DFT results

CmVS3 (Pnma) by DFT (r2SCAN) -> energy above hull 17 meV/atom, cohesive energy 5.20 eV/atom, density 6.94 g/cm³, net moment 5 μB per formula unit, formation energy with spin-orbit coupling -1.719 eV/atom
HfTiZn (P4/nmm) by r2SCAN+SOC -> formation energy -0.19 eV/atom
WNbC (P-3m1, trigonal) by PET-MAD-S 1.6 (machine-learned potential) -> lowest optical phonon at the zone centre (negative if imaginary) 60.80 cm⁻¹
Nb2Rh2InSb (I-42d, tetragonal) by HSE06 + spin-orbit coupling -> undoped conductivity over relaxation time (600 K) 0.0016 ×10¹⁸ per Ω m s, undoped conductivity over relaxation time (900 K) 0.045 ×10¹⁸ per Ω m s
LaTiIr2Ga(100) (I-4m2, tetragonal), film thickness 4.1 Å by DFT-PBEsol -> theoretical band gap 0.00 eV
orthorhombic Ni2Si (001)/orthorhombic ScAlN2 (100) [wurtzite (11-20)] interface by r2SCAN+rVV10 -> shortest distance across 1.80 Å, interface dipole 2.60 eV
Zr2Pt2GeSn (R3m, rhombohedral) by hybrid DFT (HSE06) -> theoretical smallest direct gap 1.888 eV
RbCuMnBr6 (C2, monoclinic) by r2SCAN + spin-orbit coupling -> orbital moments (spins along [−0.46 0 1], Cu) 0.037 μB, orbital moments (spins along [−0.46 0 1], Mn) 0.034 μB, orbital moments (spins along [201], Cu) 0.022 μB, orbital moments (spins along [201], Mn) 0.023 μB
SrMgAu2Ga (I-4m2, tetragonal) by DFT (r2SCAN) -> states at the Fermi level 0.50 per eV per atom
alamosite (lead metasilicate) by rev-vdW-DF2 -> theoretical band gap 3.02 eV
cubic Pt3Al, -2.25% uniaxial deformation along [111], cell otherwise fixed by DFT-PBEsol -> theoretical band gap 0.00 eV
CsAgPdF6 (P312, trigonal) by DFT (r2SCAN) -> electrons per atom (filled shells, F 2p) 5.6, band centre from the valence band top (filled shells, F 2p) -3.69 eV
CdZnS2 (P3m1), +1% biaxial strain in the (0001) plane by MACE-MPA-0 (machine-learned potential) -> energy relative to the unstrained cell 1.490 meV/atom, mean in-plane stress, positive in tension 1.018 GPa
PbNbS3 (Pm-3m) by DFT-PBEsol -> Poisson's ratio (Hill average) 0.387, longitudinal speed of sound in a polycrystal 4.626 km/s, transverse speed of sound in a polycrystal 1.983 km/s, elastic Debye temperature 238.6 K
Cs2KCoH6 (Fm-3m, cubic) by DFT (r2SCAN) -> lowest optical phonon at the zone centre (negative if imaginary) 71.93 cm⁻¹
Tb4PdGa12 (Im-3m, cubic) by DFT (r2SCAN) -> bulk modulus 87 GPa
2H graphite (carbon) by MS2 -> volume 9.4 Å³/atom; vs expt.: volume 8.82 Å³/atom (diffraction)
WMo3Se2S6 (P-6m2, hexagonal), temp. 600 K by r2SCAN+rVV10 -> lattice thermal conductivity within one 100 nm grain (a) 25 W/(m K), lattice thermal conductivity within one 100 nm grain (b) 25 W/(m K), lattice thermal conductivity within one 100 nm grain (c) 0.33 W/(m K)
(MgxNi1−x)2Si (x = 0.9285) (Fm-3m, cubic), random alloy by DFT (r2SCAN) -> volume 20.5 Å³/atom
VAu2 (Cmcm, orthorhombic) by DFT (r2SCAN) -> density of states within about 0.4 eV of the Fermi level 0.566 states/eV per atom, largest spin moment on one atom 2.171 μB
La5Sn3O (P63/mcm), C substituting for O, 1 in 4 by MACE-MPA-0 (machine-learned potential) -> substitution energy 5.33 eV
NbV4Pt5 (P4/mmm, tetragonal) by MACE-MPA-0 (machine-learned potential) -> formation energy -0.57 eV/atom
ordered W0.5Mo0.5S2 (Pmma, orthorhombic), carriers: holes by full matrix elements in PBEsol, on HSE06's bands -> hole mobility from full matrix elements 11 cm²/(V s)
RuPSe (P21/c), Br on Se's site by hybrid DFT (HSE06) -> transition level above valence band (+1/0) 0.35 eV, transition level below conduction band (+1/0) 0.47 eV, transition level above valence band (0/-1) 0.60 eV, transition level below conduction band (0/-1) 0.22 eV
MgAuSb (F-43m, cubic) by DFT (r2SCAN) -> interband ε2 (0.5 eV) 16, interband ε2 (0.75 eV) 15, interband ε2 (1 eV) 13, interband ε2 (1.25 eV) 12, interband ε2 (1.5 eV) 13, interband ε2 (2 eV) 12
KLu2NbO6 (P21/c, monoclinic) by DFT (r2SCAN) (remark: doubtful: it includes the strain energy of another functional's geometry) -> formation energy -3.19 eV/atom
RbAgCeCl6 (P-31c, trigonal) by r2SCAN+rVV10 shifted to the HSE06 gap -> refractive index at long wavelengths 1.82, electronic permittivity 3.31, refractive index at 589 nm 2.23, birefringence at long wavelengths 0.116, birefringence at 589 nm 0.556, onset of direct absorption at 1 per μm 2.20 eV
Zr3InC(100) (C2/m, monoclinic), film thickness 9.7 Å by DFT (r2SCAN) -> mean distance to the nearest neighbour 2.397 Å, distance between the film's outermost nuclei 7.568 Å, shortest distance between two atoms 2.175 Å
CaMgSc4S8 (R3m) by hybrid DFT (HSE06) -> theoretical band gap 3.16 eV
InB3N4 (P-4m2, tetragonal) by optB86b-vdW -> volume 7.8 Å³/atom
Li2Mg3Ni2AlO8 (P-1, triclinic) by r2SCAN+U -> volume 8.8 Å³/atom
scandium aluminate (R-3, rhombohedral) by DFT (r2SCAN) -> hole mass (in the ab plane) 4.2 m_e, hole mass (along c) 3.4 m_e